Calculated properties

With r2SCAN, we obtain for cubic perovskite barium stannate an incompressibility of 159 GPa. Measurements on it find a bulk modulus of 145.8 GPa (polycrystal, 95% dense, ultrasonic pulse-echo).

With r2SCAN, we obtain for Ag$_{2}$Zn$_{5}$Ga$_{4}$ (C2/m) an unscreened plasma energy of the conduction electrons of 6.25 eV, a lowest bare plasma energy over all polarisations of 5.08 eV, a lowest plasmon excitation energy of 11.77 eV, a LSPR quality factor −ε′/ε″ (λ = 633 nm) of 1.1, a percentage of solar radiation absorbed by an opaque slab of 19 % and a luminous transmittance T$_{lum}$ for a 10 nm thin film of 12 %.

With r2SCAN with HSE06 band edges, we obtain for Ta on Li's site in Li7TaO6 (R3) (site 3a at 0 0 0, in the growth that favours it most) a formation energy in the +4 charge state with the Fermi level at the valence band maximum of -11.01 eV, a formation energy in the +3 charge state with the Fermi level at the valence band maximum of -7.72 eV, a formation energy in the +2 charge state with the Fermi level at the valence band maximum of -4.08 eV, a formation energy in the 0 charge state with the Fermi level at the valence band maximum of 4.89 eV and a formation energy in the -1 charge state with the Fermi level at the valence band maximum of 9.92 eV.

With SCAN, we obtain for InAlSe$_{3}$ (C2/m) a computed minimum vertical band gap of 1.270 eV.

Calculations on CrSiF$_{6}$ (P-1) with r2SCAN+U yield an electron effective mass for density of states calculations of 9.0 m0, a N$_{C}$ (300 K) of 6.8e+20 cm⁻³, a gap to the next-higher conduction band in the same spin channel of 3.08 eV, an opposite-spin CB edge relative to the overall CB minimum of 2.13 eV, a hole effective mass m$_{h}$* of 31 m0 and a valence-band density-of-states effective mass of 17 m0.

With r2SCAN with HSE06 band edges, we obtain for a Sr vacancy defect in Sr$_{2}$TeF$_{2}$ (I4/mmm) (at the allowed chemical potentials that minimize its formation energy) (remark: further charges may be stable) a formation energy in the -1 charge state with the Fermi level at the valence band maximum of 1.86 eV and a formation energy in the -2 charge state with the Fermi level at the valence band maximum of 2.68 eV.

Calculations on zincblende boron arsenide with PBEsol yield a computed min. direct gap of 3.25 eV. In the lab, it shows a smallest direct gap of 4.12 eV (298 K, ellipsometry).

Calculations on CaZn$_{10}$Ga$_{2}$ (Fmmm) with r2SCAN yield a magnitude of e²qQ/h at the Ga site of 10.8 MHz and a highest NQR transition frequency for Ga of 5.68 MHz.

Calculations on the (110) surface of NiGa2O4 (P4122) (ending in half a plane of Ga over NiGaO4) with r2SCAN+U yield a displacement of surface gallium atoms away from the middle of the slab of -0.94 Å.

Calculations on triclinic rubidium dichromate with r2SCAN yield an electron effective mass of 38.00 m0.

Calculations on the Pd$_{2}$Si(10-10) (P-62m)/ThSiO$_{4}$(100) (I4$_{1}$/amd) contact with r2SCAN+rVV10 with HSE06 band edges (remark: this method failed a lab check: a barrier's change between two metals on one substrate) yield a Schottky barrier to the conduction band of 2.06 eV and a Schottky barrier to the valence band of 4.75 eV.

Calculations on NbCu2 (P6/mmm) with r2SCAN yield a zz component of the Nb electric-field-gradient tensor in its principal axis system of 5.51 ×10²¹ V/m², a Nb quadrupolar asymmetry parameter η$_{Q}$ of 0.00, a magnitude of e²qQ/h at the Nb site of 42.6 MHz, a highest NQR transition frequency for Nb of 7.10 MHz, a zz component of the Cu electric-field-gradient tensor in its principal axis system of 2.39 ×10²¹ V/m² and a Cu quadrupolar asymmetry parameter η$_{Q}$ of 0.00.

With PET-OMAD-S (machine-learned potential), we obtain for MgLaRh$_{4}$ (F-43m) an isotropic aggregate V$_{P}$ of 4.675 km/s, a S-wave velocity of the polycrystalline material of 2.054 km/s and a Debye temperature from elastic wave velocities of 267.5 K.

Calculations on LiMn(SO$_{4}$)F (P-1) with r2SCAN+U yield a formation energy from the elements of -2.17 eV/atom.

Calculations on NaAg$_{4}$Cl$_{5}$ (I4/mmm) (+1.5% [001] uniaxial strain, lateral dimensions fixed) with HSE06 yield a min. optical phonon freq. at Γ (imag. as negative) of 25.38 1/cm.

With r2SCAN, we obtain for PtAu2F8 (P21/c) a depth of the opposite-spin VBM below the overall VBM of 0.24 eV and an opposite-spin conduction band edge above the CBM of 1.00 eV.